First-principles data

Within r²SCAN, tetragonal CuThNTe (P4/nmm, no. 129) is found to have a mean atomic volume of 20.3 Å^3/atom.
A random alloy of ZnSn0.375Ge0.625P2 (I-42d) was studied in r²SCAN, where its mean atomic volume equals 20.9 Å^3/atom.
monoclinic hafnium zirconium tin oxide (HfZrSnO6) (P2_1/c, no. 14) was studied in r2SCAN+rVV10, where its mean atomic volume equals 11.7 Å^3/atom.
Within PET-OMat-S (machine-learned potential), cubic intermetallic HfMnIrRh (F-43m, no. 216) is found to have a mean atomic volume of 15.9 Å^3/atom.
Within r2SCAN+rVV10, monoclinic C6H12N2S2 (P2_1/c, no. 14) is found to have a mean atomic volume of 8.9 Å^3/atom. When it is measured, the volume is 9.41 Å³/atom (293 K, diffraction).
rhombohedral bismuth telluride (Bi2Te3) (R-3c, no. 167) was studied in r²SCAN, where its mean atomic volume equals 38.4 Å^3/atom. In experiments on Bi2Te3 (R-3m), the volume is 33.87 Å³/atom (diffraction).
monoclinic UB4O8 (C2/c, no. 15) was studied in r2SCAN+U, where its mean atomic volume equals 8.6 Å^3/atom.
Within r²SCAN, hexagonal ruthenium vanadium nitride (RuV26N27) (P-6m2, no. 187) is found to have a mean atomic volume of 8.5 Å^3/atom.
Within r²SCAN, monoclinic calcium aluminum phosphide (CaAl5P3) (Pm, no. 6) is found to have a mean atomic volume of 20.4 Å^3/atom.
Within r²SCAN, tetragonal TaW4Si9P (I4mm, no. 107) is found to have a mean atomic volume of 13.6 Å^3/atom.
Within r²SCAN, monoclinic strontium copper zirconium selenide (Sr2Cu2ZrSe5) (C2/m, no. 12) is found to have a mean atomic volume of 23.5 Å^3/atom.
monoclinic Pt2GeO6 (C2/m, no. 12) was studied in r2SCAN+rVV10, where its mean atomic volume equals 11.4 Å^3/atom.
Within GGA-PBEsol, cubic rubidium iodide (RbI) (F-43m, no. 216) is found to have a mean atomic volume of 68.5 Å^3/atom. When RbI (Fm-3m) is measured, the volume is 49.47 Å³/atom (diffraction).
merenskyite (PdTe2) was studied in revTPSS, where its mean atomic volume equals 24.3 Å^3/atom. When it is measured, the volume is 23.90 Å³/atom (113 K, diffraction).
cubic scandium gallium oxide (Sc3GaO) (Pm-3m, no. 221) was studied in HISS, where its mean atomic volume equals 16.2 Å^3/atom.
Fe28Ga5Te8 (P4/m) was studied in r²SCAN, where its mean atomic volume equals 17.9 Å^3/atom.
orthorhombic ordered Sr0.5Ca3.5Co3FeO12 (Amm2, no. 38) was studied in r2SCAN+U, where its mean atomic volume equals 10.7 Å^3/atom.
β-Si3N4 (P6_3/m, no. 176) (biaxially strained by +1% in the (0001) plane) was studied in GFN1-xTB (tight binding), where its mean atomic volume equals 11.5 Å^3/atom. Experiment gives unstrained Si3N4 (P63/m) a volume of 10.39 Å³/atom (150 K, diffraction).
orthorhombic hafnium titanium vanadium nitride (HfTiVN3) (Imm2, no. 44) was studied in PET-OMat-S (machine-learned potential), where its mean atomic volume equals 10.2 Å^3/atom.
Within r²SCAN, cubic intermetallic Tm4RhIn (F-43m, no. 216) is found to have a mean atomic volume of 25.0 Å^3/atom.
Within r2SCAN+rVV10, rhombohedral C (R-3m, no. 166) (-1% [0001] uniaxial strain) is found to have a mean atomic volume of 8.8 Å^3/atom. In the lab, unstrained C (Fd-3m) shows a volume of 5.67 Å³/atom (diffraction).
cubic intermetallic HfAuAl (F-43m, no. 216) was studied in r²SCAN, where its mean atomic volume equals 20.2 Å^3/atom.
Within r2SCAN+rVV10, MgHg2CdSe4 (I-42m) is found to have a mean atomic volume of 28.1 Å^3/atom.
Within r²SCAN, orthorhombic intermetallic NbAuZnGa (Pmmm, no. 47) is found to have a mean atomic volume of 16.0 Å^3/atom.
triclinic lithium manganese neptunium oxide (Li2MnNpO6) (P1, no. 1) was studied in r2SCAN+U, where its mean atomic volume equals 10.9 Å^3/atom.
K2Li4Ac2BiSb3 (Cm) was studied in HSE, where its mean atomic volume equals 30.8 Å^3/atom.
Au2ZnGa3 (P42/mcm) was studied in r²SCAN, where its mean atomic volume equals 18.7 Å^3/atom.
Within MACE-MPA-0 (machine-learned potential), VMoF6 (R-3) (+1.5% uniaxial strain along [11-20]) is found to have a mean atomic volume of 14.4 Å^3/atom.
orthorhombic RbCa23BiZr3O32 (Amm2, no. 38) was studied in r2SCAN0, where its mean atomic volume equals 14.7 Å^3/atom.
TiPtSi (F-43m) was studied in GGA-PBEsol, where its mean atomic volume equals 16.6 Å^3/atom.
orthorhombic francium copper titanium telluride (Fr2Cu2TiTe4) (C222, no. 21) was studied in r2SCAN+rVV10, where its mean atomic volume equals 32.8 Å^3/atom.
AgInTe2 (C2) was studied in SevenNet-0 (machine-learned potential), where its mean atomic volume equals 35.2 Å^3/atom. Experiment gives AgInTe2 (I-42d) a volume of 33.02 Å³/atom (diffraction).